First-principles data

[r²SCAN] UIrAl (space group P-62m): maximum atomic magnetic moment μ_max = 1.93 Bohr magnetons, net magnetization = 0.00 T, abs(P(E_F)) = 0.0 %, energy advantage of parallel spin alignment over the best alternative arrangement = -10 meV per magnetic atom [experimental value: ordered moment = 0.93 μB (for U, neutron diffraction), saturation moment per atom = 0.32 μB (magnetization)]
[HSE] Ra2LaReO6 (space group Fm-3m): energy advantage of parallel spin alignment over the best alternative arrangement = -49 meV per magnetic atom
[PET-OMat-S (machine-learned potential)] L12 PtCu3, ε_[001] = +1.2%, uniaxial: lowest zone-center optical phonon frequency (negative if imaginary) = 133.7 cm⁻¹
[WC] RbO3Br (space group R3m): cell volume per atom = 16.9 A^3/atom